Computed values

Al3LaLi (I-4m2, #119) by DFT (PBE) -> density ρ 3.50 g cm⁻³, E_compound − E_competing phases 29 meV atom⁻¹, cohesive energy Ec 3.58 eV/atom, DOS at the Fermi level 0.36 per eV per atom
CdN2 (Pnnm, #58), treated as non-magnetic by r²SCAN+rVV10 -> theoretical band-gap energy 0.00 eV
CdTe, under 2 GPa by PET-MAD-S 1.6+D3(BJ) (machine-learned potential) -> average lattice thermal conductivity at 300 K 3.588 W/(m·K), mean phonon thermal conductivity κph at 300 K, excluding phonon-isotope scattering 3.646 W/(m·K); vs experiment: CdTe (F-43m) at ambient pressure: thermal conductivity 7.5 W/(m K) (300 K)
K4O25Tl16U5 (Cm, #8) by DFT (PBEsol) -> density ρ 8.66 g cm⁻³